Compound & Symmetry & System & Theory & Remark & Result & experiment \\
\hline
Hf3Ni2Ta & Fmm2 & - & DFT (r2SCAN) & - & interband ε2 (3 eV) 13; interband ε2 (5 eV) 7.3 & - \\
Tl2VF6 & Fm-3m & +1.6% uniaxial strain along [111], other dimensions held & MACE-MPA-0 (machine-learned potential) & - & lowest optical phonon at the zone centre (negative if imaginary) -34.65 cm⁻¹ & - \\
Ti3SiC2 & P63/mmc & - & linear response in r2SCAN & - & electron-phonon coupling λ 0.39 & - \\
Bi3BrLa5 & P63/mcm & - & r2SCAN+rVV10 & - & shear modulus 34.5 GPa; Young's modulus 86.4 GPa; Poisson ratio 0.25; density 8.25 g/cm³; hydrostatic bulk modulus 57.7 GPa; universal anisotropy index 0.05 & - \\
Pt2Se6Zr & P-3m1 & - & rVV10 & - & bulk modulus 45 GPa & - \\
Br2CSe4 & Pna21 & -1.5% uniaxial strain along [010] & rVV10 & doubtful: it relaxed to a cell whose proportions differ from the given one's by over 8% & hole mass (harmonic mean over directions) 4.128 m_e; energy relative to the unstrained cell 0.302 meV/atom; uniaxial stress, positive in tension -0.243 GPa & - \\
Ga4ScTa2 & I4/mmm & +1.5% biaxial strain in the (001) plane & DFT (r2SCAN) & - & volume 17.5 Å³/atom & - \\
AgGaTe4Zn2 & I-42m & - & r2SCAN+SOC & - & undoped conductivity over relaxation time (600 K) 0.00010 ×10¹⁸ per Ω m s; undoped conductivity over relaxation time (900 K) 0.0058 ×10¹⁸ per Ω m s & - \\
Cs3Ba2US6 & C2/m & - & r2SCAN+rVV10 & - & elastic constant (C11) 63.1 GPa; elastic constant (C12) 22.6 GPa; elastic constant (C13) 20.8 GPa; elastic constant (C22) 60.8 GPa; elastic constant (C23) 18.7 GPa; elastic constant (C33) 55.2 GPa & - \\
Ba2Lu2O5 & Ima2 & - & DFT (r2SCAN) & - & electron effective mass 0.56 m_e & - \\
LaNiSi & P21/c & - & DFT (r2SCAN) & - & field gradient Vzz (La) -1.58 ×10²¹ V/m²; field gradient's asymmetry (La) 0.89; quadrupole coupling size (La) 7.88 MHz; highest NQR line (La) 1.55 MHz; field gradient Vzz (Ni) 3.89 ×10²¹ V/m²; field gradient's asymmetry (Ni) 0.61 & - \\
CLa2 & R-3m & - & r2SCAN+rVV10 & - & resistivity times mean free path along worst axis 33.7 ×10⁻¹⁶ Ω m² & - \\
LiCd2GaS4 & I-42m & +3% biaxial strain in the (001) plane, other dimensions held & DFT-LDA & - & energy relative to the unstrained cell 12.95 meV/atom; mean in-plane stress, positive in tension 3.179 GPa & - \\
Cu2O2Tl & Imma & - & DFT (r2SCAN) & - & volume 15.0 Å³/atom & volume 14.99 Å³/atom (diffraction) \\
AuGa2Ti & P4/mmm & - & r2SCAN+SOC & - & density of states within about 0.4 eV of the Fermi level 0.449 states/eV per atom & - \\
Ta & Im-3m & (310) surface & DFT (r2SCAN) & - & work function 3.84 eV & Ta (bcc, Im-3m): work function 4.19 eV \\